Crystal  Symmetry  Case  observed  Theory  Remark  Result
Ag2LuSi2  No. 139  -  -  DFT-r2SCAN  -  maximum phonon frequency ω_max at the Gamma point (no NAC) 518 cm-1; lowest optic-mode frequency ω_opt,min 81 cm-1; vibrational frequency of lutetium moving in phase with its own copies 78 cm-1
cristobalite-type BPO4  I-4  at 16 GPa  BPO4 (I-4) at ambient pressure: volume = 10.38 Å³/atom (diffraction)  MACE-MPA-0 (machine-learned potential)  -  average volume per atom 9.0 A^3/atom
Si2H5O(OH)  P21  -  -  r2SCAN+D4  -  enthalpy of formation -0.79 eV per atom
Mo2P3  P63/mmc  -  -  a learned potential, quasi-harmonic to first order, on a structure that the potential relaxed and DFT didn't  -  axial thermal expansivity (1/c)(dc/dT) at 300 K from an ML potential 3.4 ×10⁻⁶ K⁻¹
Tl2TeSe4  No. 12  -  -  r2SCAN+rVV10  -  compression modulus 29 GPa
KNiCuP2  P4/nmm  -  -  DFT-r2SCAN  -  compression modulus 42 GPa
MgTiNi2Bi2  P-4m2  -  -  DFT-r2SCAN  -  theoretical density 8.85 g/cm³; decomposition energy (negative if stable) 5 meV atom⁻¹; cohesive energy per atom 3.70 eV per atom
Cu2HgCdIn2  Pmma  -  -  a learned potential, quasi-harmonic to first order, on a structure that the potential relaxed and DFT didn't  -  MLIP-predicted CLTE at T = 300 K, averaged over the three axes 19.8 ×10⁻⁶ K⁻¹; average Grüneisen parameter at 300 K from a machine-learning potential 2.07; thermal pressure coefficient at 300 K from a machine-learning potential 4.16 MPa/K; α_a(300 K) from a machine-learned interatomic potential 20.1 ×10⁻⁶ K⁻¹; linear thermal expansion coefficient along the b axis at 300 K from a machine-learned potential 19.8 ×10⁻⁶ K⁻¹; axial thermal expansivity (1/c)(dc/dT) at 300 K from an ML potential 19.6 ×10⁻⁶ K⁻¹
cubic TiPbO3  No. 221  -  -  WC  -  hole effective mass (harmonic mean over directions) 0.435 m₀
AlEuLiF6  No. 216  -  -  DFT-r2SCAN  -  theoretical density 4.59 g/cm³; decomposition energy (negative if stable) 22 meV atom⁻¹; cohesive energy per atom 5.19 eV per atom
RuMg2H6  No. 148  -  -  DFT-HSE06  -  calculated band gap 4.57 eV
pyrite-type PtP2  -  -  -  MACE-MPA-0 (machine-learned potential)  -  enthalpy of formation -0.70 eV per atom
FeF4  P21/c  -  -  r2SCAN+U  -  magnetization 0.00 T; magnetic energy difference ΔE = E_other − E_FM (lowest-energy other order) -15 meV per magnetic atom
AtCl4  No. 141  -  -  DFT (LDA)  -  attenuation length at a wavelength of 30.4 nm from time-dependent DFT 159.4 nm; attenuation length at a wavelength of 58.4 nm from time-dependent DFT 12.3 nm; reflectivity at 30.4 nm (TDDFT) 0.31 %; reflectivity at 58.4 nm (TDDFT) 7.1 %; absorption length ratio L_abs(30.4 nm)/L_abs(58.4 nm) 13.0
Tb3MgRu2  P4/mmm  -  -  DFT-r2SCAN  4f moments left out  magnetic moment per atom 0.00 Bohr magnetons per atom
Pd  No. 225  -  bulk modulus = 180.8 GPa (298 K, isothermal)  BLYP  -  compression modulus 134 GPa
C15 ZrV2  Fd-3m  -  density = 6.4 g/cm³, a = 7.45 Å  DFT-PBEsol  -  theoretical density 6.720 g/cm³; average nearest-neighbor distance 2.712 Å; a 7.254 Å; avg. NN distance at the Zr site (16 neighbors) 3.041 Å
SnMnSr  No. 129  -  -  r2SCAN+rVV10  -  maximum local magnetic moment 4.20 μB; magnetization 0.00 T; magnetic energy difference ΔE = E_other − E_FM (lowest-energy other order) -204 meV per magnetic atom
FeMnSm2O6  No. 14  -  -  r2SCAN+U  -  average volume per atom 11.7 A^3/atom
Cs2TlH2  R-3m  -  -  r2SCAN with spin-orbit coupling  -  electronic band gap (r2SCAN meta-GGA, SOC included) 0.71 eV
CoSmSrO4  No. 107  -  -  DFT-r2SCAN  -  theoretical density 7.05 g/cm³; decomposition energy (negative if stable) -18 meV atom⁻¹
Na2CdAl2Te5  C2  -  -  HSEsol  -  average volume per atom 33.7 A^3/atom
YP8I3  P-1  -  -  r2SCAN+rVV10  -  effective mass of electrons 0.23 m₀
CsCO2N4  P-1  -  -  DFT-r2SCAN  -  theoretical density 3.16 g/cm³; cohesive energy per atom 4.32 eV per atom